Calculated properties

Compound  Symmetry  Theory  Volume [Å³/atom]  measured
Ti₈OsCu₂Te  P1̄  HSE06+D3  15.1  -
Hf₂Ta₃VC₆  P3m1  SG4  11.0  -
Ba₂Au₂In  Immm  PET-MAD-S 1.6 (machine-learned potential)  30.9  -
Ba₃Ag₂Al₉  Immm  r²SCAN  23.6  -
Na₆(BO₄)(BO₃)  P1̄  HSE06  12.2  -
Mg₃SeS₂  Cc  r²SCAN  23.8  -
TaMo₅  Cmmm  PET-OMat-S (machine-learned potential)  16.1  -
RbKInF5  Pmmm  r2SCAN+D3(BJ)-ATM  19.8  -
Ta3C2As  P63/mmc  r²SCAN  13.0  -
ordered Mg₀.₅Hg₀.₅S  P4̄m2  r²SCAN  24.2  -
epsilon-bismuth oxide  -  SevenNet-0+D3(BJ) (machine-learned potential)  17.2  volume = 17.62 Å³/atom (293 K, diffraction)
SrCuGe₃  I4mm  HSE12s  20.3  -
RaRhF₅  Immm  r²SCAN  15.0  -
InSn3I8  R-3m  r2SCAN+rVV10  40.1  -
K₂CaPbI₆  Fm3̄m  PBEsol  46.7  -
Ta₂HfSiC₄  P3m1  MACE-MPA-0 (machine-learned potential)  13.7  -